We ran hybrid DFT (HSE06) on the V 2p3/2 core level of monoclinic Ca₃V₂O₈ (tricalcium divanadate) (space group No. 12) and found that its BE relative to the VBM is 513.85 eV. When C40 CrSi2 (space group P6222) is calculated with DFT (r2SCAN), the total (electronic + ionic) dielectric constant is 53.9. When CuZnGa (space group P-62m) is calculated with LAK, the DOS within ~0.2 eV of EF is 0.201 states/eV per atom. When free holes in monoclinic Be₂Ge₂AsP₃ (space group No. 5) is calculated with r²SCAN + SOC (remark: The undoped crystal's own electrons and holes change the coefficient by 10 μV/K or more up to 10¹⁸ per cm³ at 900 K, and the second set's often at heavier doping and lower temperature too. Those values hang on the gap, and on giving electrons and holes the same relaxation time. r2SCAN usually makes a gap too narrow. HSE06 gives these bands a gap of 1.44 eV), the 600 K Seebeck coefficient when doped to 1e+18 carriers per cubic centimeter is 576 uV/K, the 600 K Seebeck coefficient when doped to 1e+19 carriers per cubic centimeter is 382 uV/K, the 600 K Seebeck coefficient when doped to 1e+20 carriers per cubic centimeter is 205 uV/K and the 600 K Seebeck coefficient when doped to 1e+21 carriers per cubic centimeter is 75 uV/K. We ran r²SCAN+rVV10 on triclinic C₇H₁₀I₂N₂OSe (space group No. 2) and found that its hole mass along an axis tilted 7° from [1−10] is 2.8 m_0, its hole mass along an axis tilted 17° from [110] is 11 m_0 and its hole effective mass mh* at 8° from the (001) normal is 35 m_0. We ran revPBE on monoclinic CuCdSe₂O₆ (space group No. 14) (remark: it relaxed far from the starting structure) and found that its cell volume per atom is 17.7 Å3/atom. In experiments on it, the volume is 14.13 Å³/atom (293 K, diffraction). When orthorhombic YSe₃ (space group No. 63) is calculated with r²SCAN+rVV10, the cell volume per atom is 23.1 Å3/atom. We ran DFT (r2SCAN) on rhombohedral Al₅N₂P₃ (space group No. 160) (under uniaxial strain of -2.4% in the [11-20] direction) and found that its lowest zone-center optical phonon frequency (negative if imaginary) is 77.07 cm-1.